{"compound": "Mn3OF5", "space_group": "C2/m", "system": "at 600 K", "method": "r²SCAN+U", "lattice thermal conductivity (a) [W/(m K)]": 2.8, "lattice thermal conductivity (b) [W/(m K)]": 2.3, "lattice thermal conductivity (c) [W/(m K)]": 2.4}
{"compound": "NiGa2Sb3", "space_group": "P2_1", "method": "r²SCAN+rVV10", "volume [Å³ per atom]": 22.0}
{"compound": "orthorhombic MgGeN2", "space_group": "Pna21", "method": "DFT-r2SCAN", "mean linear thermal expansion at 300 K [ppm/K]": 4.5, "mean linear thermal expansion from 300 to 1000 K [ppm/K]": 6.3, "fully quasi harmonic thermal expansion at 300 K [ppm/K]": 4.6, "mean Gruneisen parameter at 300 K": 0.89, "thermal pressure at 300 K [MPa/K]": 2.1, "zero point swelling [% of volume]": 0.81}
{"compound": "melt-quenched amorphous 53.8Ta2O5·46.2TiO2", "method": "r²SCAN+rVV10", "remark": "a learned potential made the glass", "density [g/cm³]": 6.70}
{"compound": "natrotantite (Na2Ta4O11)", "system": "C_{O}, Wyckoff position 18e at (0.75, 0, 0.25)", "method": "r²SCAN with HSE06 band edges", "transition level above valence band (+4/+2) [eV]": 2.68, "transition level below conduction band (+4/+2) [eV]": 2.34, "transition level above valence band (+2/+1) [eV]": 2.88, "transition level below conduction band (+2/+1) [eV]": 2.14}
{"compound": "NbTeS", "space_group": "Cm", "method": "rVV10", "calculated band gap [eV]": 0.00}
{"compound": "melt-quenched amorphous 75.8SiO2·16.1Y2O3·8.1Al2O3", "method": "DFT-HSE06", "remark": "a learned potential made the glass", "calculated gap with tail states [eV]": 5.951}
{"compound": "PbTe2", "space_group": "I4/mcm", "system": "Br substituting for Te, 1 in 16", "method": "rSCAN", "density of states within about 0.4 eV of the Fermi level [states/eV per atom]": 0.206}
{"compound": "Bi2Mg4O9", "space_group": "P-3c1", "method": "the RPA on the bulk modulus (on r²SCAN's orbitals)", "bulk modulus by the RPA [GPa]": 139}
{"compound": "LaNi4Zn2", "space_group": "I4/mmm", "method": "DFT-r2SCAN", "states at the Fermi level per eV per atom of its element (La 5d)": 0.41, "states at the Fermi level per eV per atom of its element (La 4f)": 0.068, "states at the Fermi level per eV per atom of its element (Ni 3d)": 0.70, "states at the Fermi level per eV per atom of its element (Zn 3d)": 0.015}
{"compound": "rock-salt CdS", "space_group": "Fm-3m", "method": "DFT-PBEsol", "volume [Å³ per atom]": 19.8, "experiment": "CdS (F-43m): volume = 24.81 Å³/atom (diffraction)"}
{"compound": "Y4AuCSb", "space_group": "Cmcm", "method": "DFT-r2SCAN", "sunlight absorbed by an opaque piece [%]": 56, "daylight through a 10 nm film [%]": 34, "width of hyperbolic range [eV]": 0.00, "mean interband ε2 from 800 to 2500 nm": 21}
{"compound": "CaGe2F6", "space_group": "C2/c", "method": "DFT-r2SCAN", "elastic constant (C46) [GPa]": 2.6}
{"compound": "TmNi6Si4", "space_group": "P-6m2", "method": "DFT-r2SCAN", "resistivity at 300 K of a square wire 8 nm wide in r2SCAN, with any correction for spin-orbit coupling [μΩ cm]": 26.3, "Drude lifetime of the electrons at 300 K in r2SCAN, with any correction for spin-orbit coupling [fs]": 16.2, "phonon-limited resistivity at 77 K by Ziman's formula in r2SCAN, with any correction for spin-orbit coupling [μΩ cm]": 3.01, "plasma energy in r2SCAN, with any correction for spin-orbit coupling [eV]": 3.47, "rise of the phonon-limited resistivity with temperature at 300 K in r2SCAN, with any correction for spin-orbit coupling [% per K]": 0.389, "ratio of the highest to the lowest resistivity by direction in r2SCAN, with any correction for spin-orbit coupling": 1.76}
{"compound": "Al2GeSe", "space_group": "I-42d", "system": "(001)-plane biaxial strain: -2.4%", "method": "DFT-HSE06", "strain normal to the (001) plane [%]": 2.132}
{"compound": "Ca2Au6Sb", "space_group": "P-3m1", "method": "DFT-r2SCAN", "states at Fermi level with spin-orbit coupling [per eV per atom]": 0.32}
{"compound": "tetragonal SrC2", "space_group": "I4/mmm", "system": "+2.4% biaxial strain in the (110) plane, other dimensions held", "method": "DFT-PBEsol", "energy relative to the unstrained cell [meV/atom]": 7.999, "mean in-plane stress, positive in tension [GPa]": 3.356}
{"compound": "NiSi(101)/Si(111) contact with In dopant atoms on interfacial Si sites", "system": "impurity sheet density 1.95×10¹⁴ cm⁻²", "method": "DFT-r2SCAN", "remark": "an idealized interface; this method failed its lab check", "energy relative to the main interface site (in place of Si, in the interior of Si) [eV]": 1.45, "energy relative to the main interface site (in place of Si, in the sixth atomic layer of Si) [eV]": 1.40, "energy relative to the main interface site (in place of Si, in the third atomic layer of Si) [eV]": 1.14, "energy relative to the main interface site (in place of Si, in the first atomic layer of Si) [eV]": 1.03, "energy relative to the main interface site (in place of Si, in the first atomic layer of NiSi) [eV]": 0.00, "energy relative to the main interface site (in place of Si, in the second atomic layer of NiSi) [eV]": 0.45}
{"compound": "ScTi2Zn9", "space_group": "R-3m", "method": "DFT-r2SCAN", "resistivity times mean free path along worst axis [×10⁻¹⁶ Ω m²]": 19.5, "spin polarisation of current [%]": -17}
{"compound": "Cs3Ac3ThSe8", "space_group": "R-3m", "method": "r²SCAN+rVV10", "field gradient Vzz (Cs) [×10²¹ V/m²]": -9.27, "field gradient's asymmetry (Cs)": 0.26, "quadrupole coupling size (Cs) [MHz]": 0.769, "highest NQR line (Cs) [MHz]": 0.164, "field gradient Vzz (Ac) [×10²¹ V/m²]": 14.7, "field gradient's asymmetry (Ac)": 0.21}
{"compound": "BaLaTi2O6", "space_group": "P4/mmm", "method": "MACE-MPA-0 (machine-learned potential)", "volume [Å³ per atom]": 12.8}
{"compound": "Y4PdPt3", "space_group": "Pmm2", "method": "DFT-r2SCAN", "states at Fermi level with spin-orbit coupling [per eV per atom]": 0.67}
{"compound": "MgZn3O4", "space_group": "Pmn21", "method": "DFT-r2SCAN", "electronic permittivity": 3.78, "ionic permittivity": 4.14, "refractive index": 1.94, "birefringence": 0.019, "reflectance below the gap": 0.103, "electronic polarisability [Å³ per formula unit]": 10.8}
{"compound": "C8H12I2N4Se2", "space_group": "P-1", "method": "r²SCAN+rVV10", "mean electron mass [electron masses]": 9.30}
{"compound": "C15H19NO3", "space_group": "P2_1", "method": "r²SCAN+rVV10", "mean Bader basin volume (C) [Å³]": 8.7, "mean Bader basin volume (H) [Å³]": 6.3, "mean Bader basin volume (O) [Å³]": 16.1, "mean Bader basin volume (N) [Å³]": 10.4}
{"compound": "Ca2SnTe3", "space_group": "I4/mmm", "method": "DFT-r2SCAN", "energy of formation [eV per atom]": -1.36}
{"compound": "LaCoN", "space_group": "P4_2/mmc", "method": "DFT-r2SCAN", "plasma frequency [eV]": 2.37, "rms Fermi velocity [×10⁵ m/s]": 3.75, "resistivity times mean free path [×10⁻¹⁶ Ω m²]": 33.5, "lowest plasma frequency [eV]": 0.35, "highest plasma frequency [eV]": 2.89, "resistivity times mean free path along best axis [×10⁻¹⁶ Ω m²]": 22.6}
{"compound": "Rb4K3O2I3", "space_group": "Immm", "method": "r²SCAN+rVV10", "electron density of states mass [m_e]": 0.35, "effective density of conduction states at 300 K [per cm³]": 5.3e+18, "distance to the next conduction band [eV]": 0.64, "hole mass [m_e]": 1.5, "hole density of states mass [m_e]": 3.4, "effective density of valence states at 300 K [per cm³]": 1.5e+20}
{"compound": "Cs4Br2IClF4", "space_group": "Amm2", "method": "DD-PBE0", "calculated band gap [eV]": 5.75}
{"compound": "GdAgSe2", "space_group": "I4_1md", "method": "r²SCAN+rVV10", "hole mass (in the ab plane) [m_e]": 0.31, "hole mass (along c) [m_e]": 6.6}
{"compound": "Mo2Ga2C", "space_group": "P6_3/mmc", "system": "C 1s core electrons, reference: graphite, in space group 194", "method": "DFT-r2SCAN", "binding energy from the Fermi level [eV]": 283.62, "binding energy shift [eV]": -0.78, "initial state part of the shift [eV]": 0.40, "screening part of the shift [eV]": -1.17}
{"compound": "Li7TaO6", "space_group": "R3", "system": "at 300 K", "method": "DFT-r2SCAN", "cubic forces at classical thermal displacements percent of harmonic": 18, "four phonon percent of heat carrying phonons scattering": 6, "tunnelling percent of conductivity": 19}